Simulation summary

Task: estimate the r2SCAN result for cubic boron monoarsenide in F-43m (biaxially strained by +1.2% in the (110) plane).
Answer: calculated min. direct gap 3.211 eV
In the lab, unstrained BAs (F-43m) shows a smallest direct gap of 4.12 eV (298 K, ellipsometry).

Task: estimate the r2SCAN with spin-orbit coupling result for SbTeI in P3m1.
Answer: r²SCAN conduction-band-edge Rashba constant 2.57 eV Å, r²SCAN single-axis weight of the spin polarisation at the bottom of the conduction band 50 %, r2SCAN overall share of conduction-band-edge spins along a single axis 50 % and valence-band-edge valley splitting calculated with r²SCAN 0.000 meV

Q: What does r2SCAN+rVV10 give for CsBa2SnS4Cl in P2_1/c?
A: The static k value is 10.2.

Task: estimate the PET-OMAD-S (machine-learned potential) result for Lu3TiN4 in Pm-3m.
Answer: bulk modulus B_0 192 GPa

Q: What does PET-OMat-S+D3(BJ) (machine-learned potential) give for Ga2AlAs2Sb in I-4m2?
A: The wavenumber of the lowest-lying optical phonon at the Brillouin zone centre (negative if imaginary) is 56.62 1/cm.

Task: estimate the PBEsol result for SrPd2Ge2 in I4/mmm.
Answer: bulk modulus B_0 86 GPa

Task: estimate the PBEsol result for TiVSiGe in Cmm2.
Answer: wavenumber of the lowest-lying optical phonon at the Brillouin zone centre (negative if imaginary) 21.90 1/cm

Q: What does PW91 give for KLaSn2O6 in P4/mmm (at 5 GPa)?
A: The calculated energy gap is 1.55 eV.

Q: What does anisotropic Eliashberg theory in r2SCAN give for Ca2AlSiH2 in R3m?
A: The r2SCAN superconducting critical temperature from the anisotropic Eliashberg equations is 0.0 K.

Q: What does r2SCAN+rVV10 give for tetragonal Na3PS4 in P-421c?
A: The ρ is 2.28 g/cc, the energy relative to the most stable decomposition products is -51 meV atom⁻¹ and the cohesive energy is 3.47 eV/atom.
As measured, Na3PS4 (cubic, I-43m) has a density of 2.2 g/cm³ (approximate value).

Q: What does r2SCAN+U+rVV10 give for WF3 (tungsten(III) fluoride) in Pnma?
A: The total magnetic moment per atom is 0.00 μB/atom.

Task: estimate the LDA result for Cu (copper) (biaxially strained by -2.25% in the (001) plane).
Answer: ρ_0λ within the basal plane 6.326 10⁻¹⁶ Ω m², ρλ along the c-axis 6.169 10⁻¹⁶ Ω m² and average in-plane stress (tensile positive) -4.886 GPa

Task: estimate the PBEsol+DMFT at 1200 K result for double perovskite Ba2FeWO6 in Fm-3m (double counting: following, kelvin: 1200).
Answer: minimum of the magnetic-ion character at the VBM and at the CBM (DMFT, 0 if gapless or if the gap is set by a wide band) 8 %

Task: estimate the PBE+D3(BJ) result for NaAlSi in P4/nmm (-2% biaxial strain in the (001) plane).
Answer: cell volume per atom 19.4 Å³ per atom
When unstrained NaAlSi (P4/nmm) is measured, the volume is 21.03 Å³/atom (diffraction).

Q: What does r2SCAN give for GdMnC2 in Amm2?
A: The total magnetic moment per atom is 1.17 μB/atom.

Task: estimate the r2SCAN result for La2AgSBr5 in Cm.
Answer: cell volume per atom 29.4 Å³ per atom

Q: What does PBEsol give for Tl4Au5Te4 in C2/m?
A: The ρ is 10.50 g/cc and the density of states at the Fermi level is 0.20 per eV per atom.

Q: What does PBEsol+DMFT at 600 K with a fixed double counting, paramagnetic give for Co2PtBe2 in I4/mmm (double counting: fixed, kelvin: 600)?
A: The paramagnetic DMFT band gap is 0.0 eV, the DMFT quasiparticle mass enhancement m*/m_b is 2.1, the Sommerfeld parameter γ per f.u. in dynamical mean-field theory (DMFT) is 45.3 mJ/(mol K²), the largest long-lived local moment along one axis in paramagnetic DMFT is 0.6 Bohr magnetons and the largest equal-time local moment along one axis in DMFT is 1.49 Bohr magnetons.

Q: What does r2SCAN+rVV10 give for Cs2AlBS4 in P-1?
A: The calculated lowest direct bandgap is 3.87 eV.

Task: estimate the r2SCAN result for NiZr2S4 in C2/m.
Answer: largest atom-resolved magnetic moment 0.80 Bohr magnetons, μ_0M 0.00 T, abs((N_↑ − N_↓)/(N_↑ + N_↓)) at E_F 0.0 % and energetic preference for ferromagnetism over the lowest-lying alternative ordering -22 meV per magnetic atom

Q: What does r2SCAN give for Na2SnO3 (disodium tin trioxide) in C2/m?
A: The electronic dielectric constant is 3.21, the minimum optical vibrational frequency is 118 1/cm, the maximum zone-center phonon frequency with LO-TO splitting is 605 1/cm and the frequency of Na vibrating in phase with its periodic images is 231 1/cm.

Task: estimate the PBE result for LiLa3Sb2Te3 in P6_3/mcm.
Answer: total magnetic moment per atom 0.00 μB/atom

Task: estimate the r2SCAN result for alpha′-Ag3In in Pm-3m.
Answer: wavenumber of the lowest-lying optical phonon at the Brillouin zone centre (negative if imaginary) 89.41 1/cm

Task: estimate the r2SCAN result for Cs6FeMo2O10 in P1.
Answer: calculated lowest direct bandgap 1.46 eV